Computed values

Within MACE-MPA-0 (machine-learned potential), BaMgAu2Al2 (#164) (remark: without LO-TO splitting) is found to have a highest zone-center phonon of 256 cm⁻¹. Within PBEsol, Ca2AlBiO6 (#87) (remark: without LO-TO splitting) is found to have a highest zone-center phonon of 723 cm⁻¹. Within r2SCAN, Zr3ZnN (Cmcm) (remark: without LO-TO splitting) is found to have a highest zone-center phonon of 518 cm⁻¹. MoSi2-type Au2Al (-0.5% biaxial strain in the (001) plane) was studied in EAM (force field) (remark: without LO-TO splitting), where its highest zone-center phonon equals 223 cm⁻¹. Sn4PbGeSi2 (Cm) (-1.5% biaxial strain in the (001) plane) was studied in r2SCAN (remark: without LO-TO splitting), where its highest zone-center phonon equals 379 cm⁻¹. Within AM05, W3Fe (#225) (remark: not the ground state; without LO-TO splitting) is found to have a highest zone-center phonon of 208 cm⁻¹. Li2MgPbSe4 (#82) was studied in r2SCAN (remark: without LO-TO splitting), where its highest zone-center phonon equals 341 cm⁻¹. Within MACE-MPA-0 (machine-learned potential), Mn2CoMoO6 (#146) (remark: doubtful: it relaxed to a cell whose proportions differ from the given one's by over 8%; without LO-TO splitting) is found to have a highest zone-center phonon of 693 cm⁻¹. D019 MoRh3 was studied in r2SCAN (remark: without LO-TO splitting), where its highest zone-center phonon equals 239 cm⁻¹. ordered Hg0.4Mg0.6S0.4Te0.6 (#44) was studied in PBEsol (remark: without LO-TO splitting), where its highest zone-center phonon equals 317 cm⁻¹. ordered PbS0.6Se0.4 (#71) was studied in PET-MAD-S 1.6 (machine-learned potential) (remark: without LO-TO splitting), where its highest zone-center phonon equals 209 cm⁻¹. Within PBEsol, V2Fe (#69) (remark: without LO-TO splitting) is found to have a highest zone-center phonon of 282 cm⁻¹. KNd2CuS4 (#63) was studied in r2SCAN (remark: without LO-TO splitting), where its highest zone-center phonon equals 321 cm⁻¹. Within r2SCAN, ordered Mg0.5Hg0.5SiAs2 (#82) (remark: without LO-TO splitting) is found to have a highest zone-center phonon of 388 cm⁻¹. CuAu-type CuInS2 (+3% biaxial strain in the (110) plane) was studied in LDA (remark: without LO-TO splitting), where its highest zone-center phonon equals 309 cm⁻¹. As measured, unstrained CuInS2 (I-42d) has a highest zone-centre phonon of 328 cm⁻¹ (infrared spectroscopy). Mg6CrS8 (#225) was studied in r2SCAN (remark: without LO-TO splitting), where its highest zone-center phonon equals 320 cm⁻¹. Ni3Sn4 (#12) was studied in r2SCAN (remark: without LO-TO splitting), where its highest zone-center phonon equals 242 cm⁻¹. Within r2SCAN+rVV10, TlBaAsS4 (#11) (remark: without LO-TO splitting) is found to have a highest zone-center phonon of 430 cm⁻¹. WRu (#51) was studied in PET-OMat-S (machine-learned potential) (remark: without LO-TO splitting), where its highest zone-center phonon equals 203 cm⁻¹. InGaS3 (#36) (+1.5% biaxial strain in the (010) plane, other dimensions held) was studied in PET-OMat-S+D3(BJ) (machine-learned potential) (remark: without LO-TO splitting), where its highest zone-center phonon equals 365 cm⁻¹. Within r2SCAN, Mg3Nb2O8 (#12) (remark: without LO-TO splitting) is found to have a highest zone-center phonon of 853 cm⁻¹. Ag6PdF12 (#148) was studied in r2SCAN (remark: without LO-TO splitting), where its highest zone-center phonon equals 524 cm⁻¹. Bi2MgHfO6 (#14) was studied in r2SCAN (remark: without LO-TO splitting), where its highest zone-center phonon equals 649 cm⁻¹. V2Mn3 (#139) was studied in PBEsol (remark: without LO-TO splitting), where its highest zone-center phonon equals 331 cm⁻¹. ordered TlI0.5Cl0.5 (#38) (+1% biaxial strain in the (001) plane, other dimensions held) was studied in LDA (remark: without LO-TO splitting), where its highest zone-center phonon equals 118 cm⁻¹. CaGaAlS4 (#63) was studied in r2SCAN (remark: without LO-TO splitting), where its highest zone-center phonon equals 464 cm⁻¹. Within MACE-MPA-0 (machine-learned potential), PdCo2NiGe4 (#6) (remark: without LO-TO splitting) is found to have a highest zone-center phonon of 254 cm⁻¹. Within r2SCAN, La6Mg23P (#225) (remark: without LO-TO splitting) is found to have a highest zone-center phonon of 296 cm⁻¹. Ti2Co3Al (#166) (on the lattice of Sc2Co3Al) was studied in r2SCAN (remark: without LO-TO splitting), where its highest zone-center phonon equals 448 cm⁻¹. Within r2SCAN+rVV10, Sr4N2Te (#63) (remark: has imaginary modes; without LO-TO splitting) is found to have a highest zone-center phonon of 439 cm⁻¹. Within HSE06, Ni5Al3 (#65) (-1% biaxial strain in the (100) plane) (remark: without LO-TO splitting) is found to have a highest zone-center phonon of 408 cm⁻¹. Within rVV10, MoO3-II (P21/m) (+1.5% uniaxial strain along [001], other dimensions held) (remark: without LO-TO splitting) is found to have a highest zone-center phonon of 994 cm⁻¹. Experiment gives unstrained MoO3 (Pnma) a highest zone-centre phonon of 996 cm⁻¹ (298 K, b_u Mo-O stretch, infrared).